Calculated properties

* Sb2AlNAs2 (I-4m2), on the lattice of In2AlNAs2: DFT (PBEsol) density of states within about 0.2 eV of the Fermi energy 0.346 states/eV per atom
* fcc platinum, pressurized to 20 GPa: DFT (PBE) density of states within about 0.2 eV of the Fermi energy 1.610 states/eV per atom, mean magnitude of the group velocity on the Fermi surface 4.754 10⁵ m/s, unscreened plasma energy averaged over polarisation directions 9.472 eV, product of resistivity and electron mean free path, averaged over directions 3.313 10⁻¹⁶ Ω m² [experiment: Pt (Fm-3m) at ambient pressure: plasma energy = 5.15 eV (Drude fit by eye to infrared optical constants)]